Computed values

r2SCAN+rVV10 gives S3SeSnSr2 (space group Ama2) a field gradient Vzz (Sn) of 3.80 ×10²¹ V/m², a field gradient's asymmetry (Sn) of 0.19, a field gradient Vzz (Se) of 33.6 ×10²¹ V/m² and a field gradient's asymmetry (Se) of 0.14.

HSEsol predicts that a (100)-oriented surface of CrRu2 (space group C2/m) (4.6 Å slab) has a work function of 4.4 eV.

r2SCAN+rVV10 gives Br8CePu3 (space group C2/m) a volume of 33 Å³ per atom.

r2SCAN+rVV10 gives a (001)-oriented surface of Bi2ErIO4 (space group P4/mmm) (remark: may be polar) a surface energy of 1.0 J/m².

r2SCAN gives NiAs-type IrSb a plasma energy of 6.7 eV, a root mean square Fermi speed of 0.87 ×10⁶ m/s, a coupling weighted logarithmic mean phonon energy of 8.0 meV, a coupling weighted root mean square phonon energy of 11 meV, a lambda times mean square phonon energy of 100 meV² and a phonon energy below which half of lambda lies of 6.9 meV.

r2SCAN + SOC gives W2MoSe2S4 (space group P-6m2) a valence spin splitting of 0.00 meV and a conduction spin splitting of 26 meV.

r2SCAN predicts that AgCaLaSi3 (space group Fmmm) has a resistivity at 300 K (a) of 58 μΩ cm, a resistivity at 300 K (b) of 120 μΩ cm and a resistivity at 300 K (c) of 43 μΩ cm.

r2SCAN+rVV10 gives Br4InNa3 (space group P2/c) an energy above hull of 40 meV/atom, a cohesive energy of 2.99 eV/atom and a density of 3.69 g/cm³.

r2SCAN with HSE06 band edges predicts that a Br-for-S substitution in vysotskite (palladium sulfide) (at the defect's most favorable μ limit) (remark: further charges may be stable) has a formation energy with Fermi level in mid gap of 0.55 eV.

r2SCAN predicts that a (10-11)-oriented surface of LaNiO3 (space group R-3c) (terminated by half a plane of LaO, with O beneath) has an outer atoms move out from slab middle (La) of -0.03 Å and an outer atoms move out from slab middle (O) of -0.18 Å.

r2SCAN predicts that a dilute Cu solute in ThB2C2 (space group P4/mbm) has a heat of solution of Cu of 2.19 eV, a heat of solution of Cu at saturation of 2.19 eV, a change of volume by one atom of Cu of 9.5 Å³ and an excess of the heat at saturation over that from the element of 0.00 eV.

r2SCAN+rVV10 gives NbSeTe (space group P3m1) a reflectance (450 nm) of 34 %, a reflectance (550 nm) of 33 %, a reflectance (633 nm) of 38 % and a reflectance (650 nm) of 39 %.

HSE06 predicts that Tl2S (space group R3) has a computed least direct gap of 1.50 eV, a computed band gap with spin-orbit coupling of 1.22 eV and a computed least direct gap with spin-orbit coupling of 1.34 eV. In experiments on Tl2S (R3), the band gap is 1.12 eV (anti-CdI2-type superstructure, optical absorption).

LDA predicts that In3Ga (space group I4/mmm) (remark: doubtful) has a mean Fermi velocity of 13.95 10⁵ m/s.

r2SCAN predicts that LiDyP4O12 (space group C2/c) (at 300 K) has a cubic forces at classical thermal displacements percent of harmonic of 13, a four phonon percent of heat carrying phonons scattering of 14 and a tunnelling percent of conductivity of 12.

r2SCAN with independent particles and HSE06's gap gives Y4O4S3 (space group Amm2) a Abbe number of 15.7, a spread of the onset of absorption between polarisations of 0.62 eV, an electronic permittivity by independent particles of 5.25, a limiting solar efficiency of a film 500 nm thick of 0.3 % and an absorption coefficient at 589 nm of 0.00 per μm.